First-principles data

compound & symmetry & system & method & remark & result & measured \\
\hline
BaMg$_{2}$Se$_{3}$ & Immm & - & r2SCAN+rVV10 & - & bulk over shear modulus 1.82; longitudinal sound speed 4.43 km/s; transverse sound speed 2.49 km/s; mean sound speed 2.77 km/s; Debye temperature 278 K; minimum lattice thermal conductivity 0.60 W/(m K) & - \\
BaZn3O4 & Cmcm & - & DFT (r2SCAN) & - & volume 12.8 Å³/atom & - \\
VRuAs & F$\bar{4}$3m & ruthenium vacancy defect, in the growth that favours it most & r2SCAN with HSE06 band edges & further charges may be stable & formation energy with Fermi level in mid gap 2.16 eV & - \\
Mn$_{2}$CoPd$_{2}$Ni$_{3}$ & Pmm2 & neutral nickel vacancy defect (next to 4 Mn, 2 Ni and 6 Pd), 32-atom cell & r2SCAN+rVV10 & - & density of states within about 0.4 eV of the Fermi level 0.611 states/eV per atom; spin polarisation near the Fermi level -47.40 %; net spin moment of the cell 48.95 μB; largest spin moment on one atom 4.029 μB & - \\
Ca$_{3}$As$_{2}$P & P$\bar{6}$2m & - & r2SCAN+rVV10 & - & electron density of states mass 0.71 m_e; effective density of conduction states at 300 K 1.5e+19 per cm³; distance to the next conduction band 0.32 eV; hole mass 0.52 m_e; hole density of states mass 0.82 m_e; effective density of valence states at 300 K 1.9e+19 per cm³ & - \\
Sr2ScAlSe5 & Cmc2_1 & - & r2SCAN+rVV10 shifted to the HSE06 gap & - & refractive index at long wavelengths 2.42; electronic permittivity 5.87; refractive index at 589 nm 2.58; birefringence at long wavelengths 0.035; birefringence at 589 nm 0.053; onset of direct absorption at 1 per μm 2.91 eV & - \\
MgGeTe$_{2}$ & R$\bar{3}$m & germanium-on-magnesium antisite defect, in the growth that favours it most & r2SCAN+rVV10 with HSE06 band edges & further charges may be stable; Its formation energy is below zero at every Fermi level, so either the crystal takes up this defect in bulk, or a competing phase that would limit it isn't listed & formation energy with Fermi level in mid gap -0.34 eV & - \\
MgTi$_{2}$Pt$_{3}$ & P4/mmm & - & DFT (r2SCAN) & - & formation energy -0.97 eV/atom & - \\
TiHfC$_{2}$ & R$\bar{3}$m & - & DFT (r2SCAN) & - & density of states within about 0.2 eV of the Fermi level 0.129 states/eV per atom; Drude plasma energy (mean over directions) 3.741 eV; Drude plasma energy (in the basal plane) 3.697 eV; Drude plasma energy (along c) 3.827 eV; resistivity times mean free path, ρλ (mean over directions) 25.34 10⁻¹⁶ Ω m²; resistivity times mean free path, ρλ (in the basal plane) 26.15 10⁻¹⁶ Ω m² & - \\
Sc$_{2}$TiNbN$_{4}$ & P2/m & - & DFT (r2SCAN) & - & quadrupole coupling size (Nb) 14.6 MHz; highest NQR line (Nb) 2.27 MHz & - \\
SnGe7 & P-43m & - & GW (G0W0 from HSE06) & - & calculated band gap 0.20 eV & SnGe7 (alloy, Fd-3m): band gap 0.44 eV (film, 295 K, micro-photoluminescence peak of the direct band-edge emission) \\
CaBi2O3(TeO3) & R3 & - & DFT (r2SCAN) & - & calculated least direct gap slope with log volume 3.03 eV; hydrostatic bulk modulus 30.4 GPa & - \\
BaMgMnS$_{3}$ & Cmcm & - & DFT (r2SCAN) & - & distance to the next valence band of its spin 0.00 eV & - \\
BaLaCuSe$_{3}$ & Pnma & - & r2SCAN+rVV10 & - & band centre from the valence band top (filled shells, Cu 3d) -1.85 eV; electrons per atom (filled shells, Se 4p) 5.0; band centre from the valence band top (filled shells, Se 4p) -2.65 eV & - \\
Ca$_{2}$Ir$_{3}$PtGe$_{4}$ & P$\bar{4}$m2 & - & DFT (r2SCAN) & - & unscreened plasma energy of free electrons 3.80 eV; least unscreened plasma energy over polarisations 2.34 eV; lowest plasmon 18.27 eV; plasmonic quality −ε1/ε2 at 633 nm 0.73; sunlight absorbed by an opaque piece 38 %; daylight through a 10 nm film 35 % & - \\
MgNi$_{2}$F$_{6}$ & P$\bar{3}$1m & - & r2SCAN+U & - & energy above hull 28 meV/atom; density 4.35 g/cm³ & - \\
Mg$_{2}$NbCo$_{5}$B$_{2}$ & P4/mbm & - & DFT (r2SCAN) & - & mean Bader basin volume (Mg) 5.0 Å³; mean Bader basin volume (Nb) 13.8 Å³; mean Bader basin volume (Co) 14.0 Å³; mean Bader basin volume (B) 8.8 Å³ & - \\
RuWO$_{5}$ & Cc & - & r2SCAN+rVV10 & - & volume 11.3 Å³/atom & - \\
Ta$_{6}$NbAl & Cmmm & - & DFT (r2SCAN) & - & width of hyperbolic range 0.00 eV; mean interband ε2 from 800 to 2500 nm 59 & - \\
AgIrSbO$_{6}$ & P$\bar{3}$1c & - & DFT (r2SCAN) & - & sizes of spin moments (with spin-orbit coupling, Ir) 0.71 μB & - \\
cubic CuCl(110)/tetragonal CuGaSe$_{2}$(110) & - & - & hybrid DFT (HSE06) & this method missed its lab check & valence offset (film less substrate) -0.25 eV; conduction offset (film less substrate) 0.73 eV & - \\
ThNiIn & P$\bar{6}$2m & - & DFT (r2SCAN) & - & resistivity times mean free path along worst axis 32.8 ×10⁻¹⁶ Ω m² & - \\
ZrTiNb2Si2 & P4mm & - & PET-MAD-S 1.6 (machine-learned potential) & - & lowest optical phonon at the zone centre (negative if imaginary) 130.2 cm⁻¹ & - \\
MgLuCu$_{3}$Ag & R3m & on the lattice of MgScCu3Ag & DFT (PBEsol) & - & lowest optical phonon at the zone centre (negative if imaginary) 89.71 cm⁻¹ & - \\